MgGeSe3 (space group R-3) / DFT-PBEsol / ΔHf -0.52 eV atom⁻¹
Hg2BOF3 (space group Cm) / r²SCAN+rVV10 / ΔHf -1.97 eV atom⁻¹
Na2Ba2Po2O (space group I4/mmm) / r²SCAN+rVV10 / ΔHf -1.76 eV atom⁻¹
CaCu2In (space group R-3m) / DFT-r2SCAN / ΔHf -0.21 eV atom⁻¹
Ti2CS (space group P63/mmc) / DFT (LDA) (remark: doubtful: it includes the strain energy of another functional's geometry) / ΔHf -1.47 eV atom⁻¹
zirconium titanate (ZrTiO4) (space group Pc) / DFT-r2SCAN / ΔHf -3.53 eV atom⁻¹; vs experiment: ZrTiO4 (orthorhombic alpha-PbO2 type, disordered, Pbcn): formation enthalpy -2015 kJ/mol (powder, 298 K, oxide-melt solution calorimetry with tabulated oxide enthalpies)
TaVMoC2 (space group R3m) / DFT-PBEsol / ΔHf -0.44 eV atom⁻¹
RbNb3O2N4 (space group Immm) / r²SCAN+rVV10 / ΔHf -1.63 eV atom⁻¹